Computed values

At the r²SCAN level, HLi₄N (P3m1) shows a volume of 11.0 Å³ per atom. Experimentally, HLi4N (I41/a) has a volume of 9.79 Å³/atom (293 K, diffraction).

According to WC, CHfMoP (P3m1) has a density of states within about 0.2 eV of the Fermi level of 0.445 states/eV per atom and a mean Fermi velocity of 3.209 10⁵ m/s.

At the r²SCAN level, Os2Ag3Al3 (P4/mmm) shows a magnetic moment of 0.00 μB per atom.

At the r²SCAN level, ZrNbC₂ (zirconium niobium carbide) (P4/mmm) (1 + 1 superlattice) shows a resistivity times mean free path, ρλ (along c) of 9.298 10⁻¹⁶ Ω m².

According to r2SCAN+rVV10, Co3InSnS2 (R-3m) has a static dielectric constant of 50.5.

At the LDA level, the (112̄0) surface of C₂HfSi (R3m) (6.6 Å film) shows a surface electron affinity of 3.36 eV.

According to PET-OMAD-S (machine-learned potential), MoWC (molybdenum tungsten carbide) (Pmn2₁) has a volume of 12.2 Å³ per atom.

According to HSE06, on the structure from r2SCAN, of the electrons alone, at long wavelengths, B₃BiO₆ (P2/c) has a refractive index in HSE06 of 1.805 and a birefringence in HSE06 of 0.257. Experiment gives B3BiO6 (C2) a refractive index of 1.7806 (at 589 nm, least principal value).